Computed values

According to HSE06@PBE, Cd2MgS3 in No. 119 has a calculated band gap of 2.69 eV.

According to HSE06, delafossite CuGaO2 in No. 166 (biaxially strained by +1% in the (0001) plane) has a calculated band gap of 2.38 eV. Experiment gives unstrained CuGaO2 (R-3m) a band gap of 2.55 eV (powder, optical absorption).

According to PBE0, HfGe3O8 in No. 111 has a calculated band gap of 4.32 eV.

According to DD-r²SCANH with spin-orbit coupling, CsTaB2O6 in Cm has a calculated band gap of 6.51 eV.

At the r²SCAN+D4 level, Ta2OTe4Br10 in No. 2 shows a calculated band gap of 1.01 eV.

At the r2SCAN level, Ba3MgMn2O6 in No. 5 shows a calculated band gap of 1.59 eV.

At the HSE06 with spin-orbit coupling level, Cs2RbAu3P2 in No. 166 shows a calculated band gap of 1.78 eV.

According to HSE06, rock-salt PbTe in No. 225 has a calculated band gap of 1.12 eV. In experiments on PbTe (Fm-3m), the band gap is 0.19 eV (rock salt, 4 K, earlier experiment).

According to LDA, rock-salt MgSe has a calculated band gap of 1.70 eV. Experimentally, MgSe (zinc blende, F-43m) has a band gap of 4.05 eV (300 K).

At the LDA level, YAu in Pm-3m (on the lattice of ScAu) shows a calculated band gap of 0.00 eV.

At the HSE06 level, InAlN2 in No. 166 shows a calculated band gap of 3.12 eV. In the lab, Al0.5In0.5N (alloy, wurtzite, P63mc) shows an optical gap of 2.56 eV (film, sputtered on sapphire, degenerate n-type 10^20-10^21 cm-3, Burstein-Moss shifted).

At the HSE06 level, δ-HAlO2 in No. 31 shows a calculated band gap of 7.98 eV.

According to r²SCAN0, YSc2AlN4 in No. 123 has a calculated band gap of 2.27 eV.

At the HSE06@PBE level, c-BN shows a calculated band gap of 5.87 eV. In the lab, it shows a band gap of 6.22 eV (zincblende).

At the GW (G₀W₀@PBE) level, LiBeP in No. 129 shows a calculated band gap of 2.00 eV.

At the r²SCAN+U+rVV10 level, MnCrI5 in P-1 shows a calculated band gap of 0.46 eV.

At the HSE06 level, Li2NiFeO4 in P2/m shows a calculated band gap of 1.58 eV.

According to PBE0, Ba2TiSnO6 in No. 123 has a calculated band gap of 4.36 eV.

According to r²SCAN+U+rVV10, LiNiO2 in No. 14 has a calculated band gap of 0.62 eV. In experiments on LiNiO2 (R-3m), the band gap is 0.4 eV (powder).

According to HSE06, Cs2BeGeSe4 in Fddd has a calculated band gap of 2.90 eV.

At the r²SCAN+rVV10 level, tetragonal SnP shows a calculated band gap of 0.00 eV.

At the HSE06 level, NaCaScO3 in C2 shows a calculated band gap of 5.61 eV.

According to HSE06@PBE, CaO (ε_[001] = +1.5%, uniaxial) has a calculated band gap of 5.59 eV. Measurements on unstrained CaO (NaCl type, Fm-3m) find a band gap of 7.0 eV (approximate value).

At the PBE level, K3OCl in No. 167 shows a calculated band gap of 1.10 eV.